compound & space group & case & method & remark & result & lab value \\
\hline
BiSI & Pmmn, no. 59 & - & r²SCAN with spin-orbit coupling & - & band gap with spin-orbit coupling in r2SCAN 1.03 eV & BiSI (Pnma): band gap 1.59 eV \\
PbSe2 & I4/mcm, no. 140 & - & r²SCAN with spin-orbit coupling & - & inversion energy by r2SCAN (negative if inverted) 0.90 eV & - \\
In2BP3 & I-4m2, no. 119 & - & DFT (PBE) & - & lowest optical phonon at the zone centre (negative if imaginary) 53.82 cm⁻¹ & - \\
Sr2PaN2 & P-3m1, no. 164 & - & vdW-DF-cx & - & energy above competing phases 99 meV/atom; states at Fermi level 0.81 per eV per atom & - \\
Ti2Ga & P63/mmc & -1.5% biaxial strain in the (0001) plane & DFT-LDA & - & density of states within about 0.2 eV of the Fermi level 1.049 states/eV per atom; energy relative to the unstrained cell 6.854 meV/atom; mean in-plane stress, positive in tension -5.175 GPa & - \\
KNa2As & Fm-3m & - & r2SCAN meta-GGA & - & calculated least direct gap 1.21 eV & - \\
Pd3Ir3GeSi2 & P-6, no. 174 & - & r²SCAN+rVV10 & - & calculated band gap 0.00 eV & - \\
GdNi & Cmcm & - & r2SCAN meta-GGA & - & density 8.81 g/cm³; energy above competing phases -26 meV/atom; cohesive energy 4.65 eV/atom; states at Fermi level 0.69 per eV per atom & density 8705 kg/m³ (CrB type, polycrystal) \\
SCl2 & P-42_1m, no. 113 & - & r²SCAN+rVV10 & - & volume 27.7 Å³ per atom & - \\
NbB2 & R-3m, no. 166 & - & PBEsol, Reuss's bound at 300 K & - & Reuss bulk modulus at 300 K by PBEsol 270 GPa & - \\
IrAgCu2 & P4/mmm, no. 123 & - & DFT (PBEsol) & - & calculated band gap 0.00 eV & - \\
HfCu2P2 & P-3m1, no. 164 & - & r2SCAN meta-GGA & - & net magnetic moment 0.00 μB per atom & - \\
CdP2O6 & P-31m, no. 162 & fixed CdAs2O6 cell & r2SCAN meta-GGA & doubtful & hole mass (harmonic mean over directions) 1.199 m_e & - \\
Pb2CrO5 & C2/m, no. 12 & - & r2SCAN meta-GGA & - & shear modulus 14 GPa; Young's modulus 37 GPa & - \\
PdGe2Te3Se & R-3m, no. 166 & - & r2SCAN meta-GGA & - & volume 25.8 Å³ per atom & - \\
CuAu-ordered InGaP2 & P-4m2 & +3% biaxial strain in the (001) plane & GW (G₀W₀@PBEsol) & - & calculated smallest direct gap 1.410 eV & unstrained Ga0.5In0.5P (alloy, F-43m): band gap 1.9 eV (298 K, direct, random alloy (disordered Ga/In)) \\